Calculated properties

formula & symmetry & case & functional & result & observed \\
\hline
ScAlN$_{2}$ & R3m, rhombohedral & - & PET-OMat-S (machine-learned potential) & average lattice thermal conductivity at 300 K 72.77 W/(m K); κ$_{L}$ (⊥ c, 300 K) 82.93 W/(m K); c-axis lattice thermal conductivity at 300 K 52.45 W/(m K); mean phonon thermal conductivity κ$_{ph}$ at 300 K, excluding phonon-isotope scattering 72.83 W/(m K) & - \\
zinc-blende ZnSe & F-43m & - & PET-MAD-S 1.6 (machine-learned potential) & average lattice thermal conductivity at 300 K 21.91 W/(m K); mean phonon thermal conductivity κ$_{ph}$ at 300 K, excluding phonon-isotope scattering 23.32 W/(m K) & thermal conductivity 17.31 W/(m K) (295 K, photopyroelectric diffusivity and effusivity) \\
6H-SiC & P6$_{3}$mc, hexagonal & [0001] axis strained uniaxially by -1.5% & PET-OMat-S (machine-learned potential) & average lattice thermal conductivity at 300 K 350.6 W/(m K); κ$_{L}$ (⊥ c, 300 K) 387.7 W/(m K); c-axis lattice thermal conductivity at 300 K 276.5 W/(m K); mean phonon thermal conductivity κ$_{ph}$ at 300 K, excluding phonon-isotope scattering 394.1 W/(m K) & SiC (6H, P63mc): thermal conductivity 4.9 W/(cm K) (single crystal, in the basal plane, 300 K, n-type, N impurity 1e17 per cm3, longitudinal heat flow); unstrained SiC (6H, P63mc): thermal conductivity 5 W/(cm K), or 500 W/(m K), thermal conductivity 273 W/(m K) (single crystal, along c, 300 K, semi-insulating) \\
SiSe$_{2}$ & I$\bar{4}$2d, tetragonal & - & PET-OMAD-S (machine-learned potential) & average lattice thermal conductivity at 300 K 3.270 W/(m K); κ$_{L}$ (⊥ c, 300 K) 2.957 W/(m K); c-axis lattice thermal conductivity at 300 K 3.896 W/(m K); mean phonon thermal conductivity κ$_{ph}$ at 300 K, excluding phonon-isotope scattering 3.378 W/(m K) & - \\
InAlSb$_{2}$ & P$\bar{4}$m2, tetragonal & ε$_{biax}$ = -0.75% in the (001) plane & PET-OMAD-S (machine-learned potential) & average lattice thermal conductivity at 300 K 12.77 W/(m K); κ$_{L}$ (⊥ c, 300 K) 13.44 W/(m K); c-axis lattice thermal conductivity at 300 K 11.42 W/(m K); mean phonon thermal conductivity κ$_{ph}$ at 300 K, excluding phonon-isotope scattering 12.84 W/(m K) & - \\
stishovite (SiO$_{2}$) & - & pressure: 5 GPa & PET-MAD-S 1.6 (machine-learned potential) & average lattice thermal conductivity at 300 K 87.19 W/(m K); κ$_{L}$ (⊥ c, 300 K) 70.53 W/(m K); c-axis lattice thermal conductivity at 300 K 120.5 W/(m K); mean phonon thermal conductivity κ$_{ph}$ at 300 K, excluding phonon-isotope scattering 89.22 W/(m K) & SiO2 (P42/mnm) at ambient pressure: thermal conductivity 80 W/(m K) (single crystal, 295 K, time-domain thermoreflectance) \\
half-Heusler TiCoSb & F$\bar{4}$3m, cubic & - & PET-OMat-S+D3(BJ) (machine-learned potential) & average lattice thermal conductivity at 300 K 26.60 W/(m K); mean phonon thermal conductivity κ$_{ph}$ at 300 K, excluding phonon-isotope scattering 27.30 W/(m K) & thermal conductivity 25 W/(m K) (half-Heusler, 323 K, undoped) \\
CsNaS & P4/nmm, tetragonal & pressure: 0.5 GPa & PET-MAD-S 1.6 (machine-learned potential) & average lattice thermal conductivity at 300 K 1.791 W/(m K); κ$_{L}$ (⊥ c, 300 K) 1.941 W/(m K); c-axis lattice thermal conductivity at 300 K 1.489 W/(m K); mean phonon thermal conductivity κ$_{ph}$ at 300 K, excluding phonon-isotope scattering 1.793 W/(m K) & - \\
rock-salt SrTe & - & pressure: 2 GPa & PET-MAD-S 1.6 (machine-learned potential) & average lattice thermal conductivity at 300 K 12.78 W/(m K); mean phonon thermal conductivity κ$_{ph}$ at 300 K, excluding phonon-isotope scattering 13.20 W/(m K) & - \\
antifluorite Li$_{2}$Se & - & - & PET-OMat-S (machine-learned potential) & average lattice thermal conductivity at 300 K 8.569 W/(m K); mean phonon thermal conductivity κ$_{ph}$ at 300 K, excluding phonon-isotope scattering 9.181 W/(m K) & - \\
zincite (ZnO) & - & [0001] axis strained uniaxially by +2% & PET-OMAD-S+D3(BJ) (machine-learned potential) & average lattice thermal conductivity at 300 K 44.73 W/(m K); κ$_{L}$ (⊥ c, 300 K) 41.05 W/(m K); c-axis lattice thermal conductivity at 300 K 52.07 W/(m K); mean phonon thermal conductivity κ$_{ph}$ at 300 K, excluding phonon-isotope scattering 49.68 W/(m K) & unstrained ZnO (P63mc): thermal conductivity 54 W/(m K) (single crystal, along c, 300 K); unstrained ZnO (wurtzite, P63mc): thermal conductivity 60 W/(m K) (300 K), thermal conductivity 60 W/(m K) (in the basal plane) \\
Zn$_{2}$STe & P$\bar{4}$m2, tetragonal & - & PET-MAD-S 1.6 (machine-learned potential) & average lattice thermal conductivity at 300 K 14.86 W/(m K); κ$_{L}$ (⊥ c, 300 K) 15.72 W/(m K); c-axis lattice thermal conductivity at 300 K 13.15 W/(m K); mean phonon thermal conductivity κ$_{ph}$ at 300 K, excluding phonon-isotope scattering 15.72 W/(m K) & - \\